Computed values

CaYAg₂ [P4/mmm, #123] | r²SCAN | bulk modulus B_0: 51 GPa
alpha-Bi₂Te₃, ultrathin sheet, 1-layer slab | HSE06 | computed band gap: 1.4 eV [measured: Bi2Te3 (rhombohedral tetradymite, R-3m): band gap = 0.14 eV (film, 10 layers, 300 K, ARPES)]